Simulation summary

tetragonal CdGa$_2$GeAs$_4$ (I$\bar{4}$2m, tetragonal) was studied in r2SCAN, where its volume equals 24.0 Å³/atom.
Within r2SCAN, tetragonal Ba$_5$Ga$_2$Sn (I4/mcm, tetragonal) is found to have a volume of 41.4 Å³/atom.
Within r2SCAN, orthorhombic YRuSn$_2$ (Cmcm, orthorhombic) is found to have a volume of 21.6 Å³/atom.
cubic BaAg$_4$La (F$\bar{4}$3m, cubic) was studied in PET-OMat-S (machine-learned potential), where its volume equals 25.4 Å³/atom.
Experiment gives NdTa3O9 (P21/m) a volume of 12.79 Å³/atom (diffraction). NdTa3O9 (P21/m) was studied in r²SCAN+rVV10, where its volume equals 11.9 Å³/atom.
Cs4Mg2Zn2As3P (Fmm2) was studied in PBEsol, where its volume equals 28.2 Å³/atom.
tetragonal NbRu$_3$Al$_2$ (P4/mmm, tetragonal) was studied in r2SCAN, where its volume equals 14.2 Å³/atom.
tetragonal W$_2$FeB$_2$ (P4/mbm, tetragonal) was studied in SevenNet-0 (machine-learned potential), where its volume equals 10.6 Å³/atom.
trigonal SnGeSi$_4$ (P3m1, trigonal) (+1.6% uniaxial strain along [0001]) was studied in GFN1-xTB (tight binding), where its volume equals 24.0 Å³/atom.
Within PBEsol, tetragonal CaCo$_2$Ge$_2$ (I4/mmm, tetragonal) is found to have a volume of 15.6 Å³/atom.
monoclinic BiGaO$_3$ (Cm, monoclinic) was studied in LDA (remark: doubtful), where its volume equals 12.5 Å³/atom.
Within r²SCAN+U, Tl4AgNp3O12 (Im-3m) is found to have a volume of 16.0 Å³/atom.
Within r²SCAN+rVV10, cubic Pd$_2$AuBi (Fm$\bar{3}$m, cubic) is found to have a volume of 18.0 Å³/atom.
UAg3Br2Cl6 (C2/m) was studied in r²SCAN+U, where its volume equals 28.8 Å³/atom.
Within r2SCAN, AcScUO6 (P-31c) is found to have a volume of 15.8 Å³/atom.
As measured, SmTiGe (I4/mmm) has a volume of 21.49 Å³/atom (diffraction). SmTiGe (I4/mmm) was studied in r2SCAN, where its volume equals 22.1 Å³/atom.
tetragonal Ba$_3$VO$_5$ (I4/mcm, tetragonal) was studied in r²SCAN+U, where its volume equals 17.4 Å³/atom.
Cu3BeFe8O16 (C2) was studied in r²SCAN+U, where its volume equals 10.3 Å³/atom.
Within r2SCAN, orthorhombic Ti$_3$OsB$_4$ (Amm2, orthorhombic) is found to have a volume of 10.1 Å³/atom.
Within r2SCAN, monoclinic Cu$_3$IrO$_5$ (P2$_1$, monoclinic) is found to have a volume of 10.2 Å³/atom.
Within HSE06, MgCd2HgTe4 (P3m1) (P3m1 order with 20% unlike pairs) is found to have a volume of 35.0 Å³/atom.
Within r2SCAN, trigonal Ba$_2$(BO$_3$)Br (P$\bar{3}$m1, trigonal) is found to have a volume of 21.0 Å³/atom.
Within HSE06, trigonal Mg$_3$Cd$_3$S$_4$Se$_2$ (P3m1, trigonal) (+1.5% biaxial strain in the (0001) plane) is found to have a volume of 25.7 Å³/atom.
Within vdW-DF-cx, tetragonal MgPtPd$_2$ (P4/mmm, tetragonal) (+1% biaxial strain in the (001) plane) is found to have a volume of 15.2 Å³/atom.